DFT results

Formula & Symmetry & Case & observed & Functional & Remark & Result \\
\hline
Ca$_3$Hf$_2$ZrN$_6$ (calcium hafnium zirconium nitride) & C2/m & - & - & hybrid DFT (HSE06) & - & crystallographic density D$_x$ 6.916 g/cc; average nearest-neighbour interatomic distance 2.297 Å; cell parameter a 5.691 Å; b-axis lattice constant 9.857 Å; lattice parameter c 5.899 Å; angle β between the conventional lattice vectors a and c 108.8 deg \\
Gd$_2$SiCl$_2$ & P-3m1 & - & - & hybrid DFT (HSE06) & - & computed minimum direct band gap 0.32 eV \\
CaCuP$_2$O$_7$ & P-1 & - & CaCuP2O7 (P21/c): volume = 11.77 Å³/atom (diffraction) & DFT (r2SCAN) & - & V/N 12 Å³/atom \\
ScTi$_2$ZnN (scandium titanium zinc nitride) & P4/mmm & - & - & DFT (r2SCAN) & - & Sc 3d contribution to N(E$_F$) in states per eV per Sc atom 0.44; Ti 3d contribution to N(E$_F$) in states per eV per Ti atom 0.91; Zn 3d contribution to N(E$_F$) in states per eV per Zn atom 0.016; N 2p contribution to N(E$_F$) in states per eV per N atom 0.033 \\
Ba$_3$Sr$_3$In$_2$Ga intermetallic & P-62m & - & - & DFT (r2SCAN) & - & V$_{zz}$(Ba) -1.96 ×10²¹ V/m²; quadrupole asymmetry parameter for barium 0.39; modulus of the barium nuclear quadrupole coupling e²Qq/h 11.2 MHz; frequency of the uppermost Ba NQR line 5.74 MHz; V$_{zz}$(Sr) 5.22 ×10²¹ V/m²; quadrupole asymmetry parameter for strontium 0.02 \\
Ti9O17 & P-1 & - & - & r2SCAN+U & - & AFM–PM transition temperature T$_N$ 15 K; mean-field critical temperature 35 K; Curie-Weiss temperature θ$_{CW}$ -21 K; width of the magnon spectrum 21 meV; maximum spin-wave velocity 7.6 km/s; min. magnon speed 3.6 km/s \\
P63/mcm Y5Si3(10-10) on Fd-3m La2Hf2O7(110) & - & - & - & r2SCAN+rVV10 with HSE06 band edges & this method failed a lab check: a barrier's change between two metals on one substrate & Φ$_{Bn}$ 1.57 eV; Φ$_{Bp}$ 4.33 eV \\
K$_2$RhOs$_3$O$_{12}$ (potassium rhodium osmium oxide) & R-3m & - & - & hybrid DFT (HSE06) & - & largest magnitude of the magnetisation integrated over one Os-centred atomic sphere 0.73 μ_B \\
ordered In$_{0.75}$Al$_{0.25}$P & P-43m & Sn on the In site, growth conditions giving the lowest defect formation energy & - & r2SCAN with HSE06 band edges & - & formation energy in the +1 charge state with the Fermi level at the valence band maximum -0.97 eV; formation energy in the 0 charge state with the Fermi level at the valence band maximum 1.02 eV \\
La$_4$Si$_2$O$_7$S$_3$ & I4$_1$/amd & - & - & DFT (r2SCAN) & - & vibrational Helmholtz energy A$_{vib}$ at 50 K 64 meV/atom; vibrational Helmholtz energy A$_{vib}$ at 100 K 62 meV/atom; vibrational Helmholtz energy A$_{vib}$ at 200 K 50 meV/atom; vibrational Helmholtz energy A$_{vib}$ at 298 K 30 meV/atom; vibrational Helmholtz energy A$_{vib}$ at 600 K -67 meV/atom; vibrational Helmholtz energy A$_{vib}$ at 1000 K -251 meV/atom \\
Tl4Pd3Cl10 & I-42d & - & - & r2SCAN+rVV10 & - & average volume of thallium atoms by Bader partitioning 29.3 Å3; average volume of palladium atoms by Bader partitioning 18.8 Å3; average volume of chlorine atoms by Bader partitioning 25.9 Å3 \\
Sr2DyNbO6 & P21/c & La on Sr's site & - & r2SCAN with HSE06 band edges & further charges may be stable & 0–0 transition energy for hole capture starting from charge state 0 4.33 eV; E$_{rel}$ (h⁺ capture at q = 0) 0.89 eV; mean phonon energy ħω for hole capture at q = 0 77 meV; lower bound on the Huang–Rhys factor S for hole capture in charge state 0 11.7; classical hole capture barrier (q = 0) 3.30 eV; vertical emission energy for radiative hole capture by the 0 state 3.43 eV \\
Li3TaO4 & C2/m & - & - & DFT (r2SCAN) & - & highest infrared-active longitudinal optical mode frequency 826 1/cm \\
CaLaMnNbO$_6$ & Pc & - & - & r2SCAN+U & - & V$_{zz}$(Ca) 3.85 ×10²¹ V/m²; quadrupole asymmetry parameter for calcium 0.97; modulus of the calcium nuclear quadrupole coupling e²Qq/h 3.80 MHz; frequency of the uppermost Ca NQR line 0.731 MHz; V$_{zz}$(La) 20.2 ×10²¹ V/m²; quadrupole asymmetry parameter for lanthanum 0.73 \\
ScCuAg$_2$ intermetallic & P4mm & - & - & vdW-DF2 & - & enthalpy of formation -0.2 eV per atom \\
NaLiSeO$_4$ & F-43m & - & - & DFT (r2SCAN) & doubtful & directionally averaged hole effective mass (harmonic mean) 2.294 mₑ \\